DFT results

We ran PET-OMAD-S (machine-learned potential) on YLu₃Zr₂P₆ in No. 38 (under biaxial strain of -1.5% in the (010) plane) and found that its volume is 19.0 Å³/atom. We ran DFT (r2SCAN) on LaYSc6 in P-6m2 and found that its states at the Fermi level is 1.13 per eV per atom. When Y2(SO4)3 in R-3c is calculated with DFT (r2SCAN), the volume is 17.1 Å³/atom. When Y2(SO4)3 (Pbcn) is measured, the volume is 15.91 Å³/atom (diffraction). We ran DFT (r2SCAN) on Sc₆GeTe₅ in No. 12 and found that its elastic constant (C46) is 12.6 GPa. When Hᵢ in MgBeSn₂P₄ in No. 82 is calculated with hybrid DFT (HSE06), the transition level above valence band (+1/-1) is 1.29 eV and the transition level below conduction band (+1/-1) is 0.59 eV. We ran HSE06 + spin-orbit coupling on holes in BaSiF6 in R-3m and found that its Seebeck coefficient at 600 K (doping 1e+18 per cm³) is 745 μV/K, its Seebeck coefficient at 600 K (doping 1e+19 per cm³) is 546 μV/K, its Seebeck coefficient at 600 K (doping 1e+20 per cm³) is 349 μV/K and its Seebeck coefficient at 600 K (doping 1e+21 per cm³) is 162 μV/K. When MgZrTeO₆ in No. 163 is calculated with DFT (r2SCAN), the vibrational free energy (50 K) is 72 meV/atom, the vibrational free energy (100 K) is 70 meV/atom, the vibrational free energy (200 K) is 63 meV/atom, the vibrational free energy (298 K) is 48 meV/atom, the vibrational free energy (600 K) is -32 meV/atom and the vibrational free energy (1000 K) is -192 meV/atom. When a neutral Ta-on-Al antisite (site 1 of 2) in Al2TaNbO8 in C2 (24-atom cell, from the pure elements) is calculated with DFT-PBEsol (remark: doubtful), the formation energy is 2.64 eV.